Computed values

With r2SCAN+U, we obtain for AmNiEuSbO6 (F-43m) an atomic volume of 12.4 Å^3/atom. Calculations on cubic antiperovskite AuCa3N with r2SCAN yield an atomic volume of 22.2 Å^3/atom. Measurements on it find a volume of 22.42 Å³/atom (diffraction). With r2SCAN, we obtain for Ba6Ag3Ge5 (Cm) an atomic volume of 30.8 Å^3/atom. Calculations on ZrSn4STe9 (Cm) with r2SCAN+rVV10 yield an atomic volume of 31.2 Å^3/atom. Calculations on Rb2PtI5 (Cmmm) with r2SCAN+rVV10 yield an atomic volume of 42.0 Å^3/atom. Calculations on Sc3LaO6 (R-3) with PBEsol yield an atomic volume of 13.8 Å^3/atom. With PBEsol, we obtain for Sc3InN4 (Pmmm) (-1.2% biaxial strain in the (010) plane) an atomic volume of 11.3 Å^3/atom. With r2SCAN, we obtain for BiRhSc4 (P21/m) an atomic volume of 22.3 Å^3/atom. Calculations on Mo2TaB2 (P4/mbm) (+0.8% biaxial strain in the (001) plane) with r2SCAN+SOC yield an atomic volume of 11.9 Å^3/atom. Calculations on Zr3TiO8 (I-42m) with PET-MAD-S 1.6+D3(BJ) (machine-learned potential) yield an atomic volume of 11.0 Å^3/atom. With HISS, we obtain for AuSi4Sb2 (C2/m) an atomic volume of 21.3 Å^3/atom. With r2SCAN, we obtain for ZnPd3Hf2 (P4mm) an atomic volume of 16.8 Å^3/atom.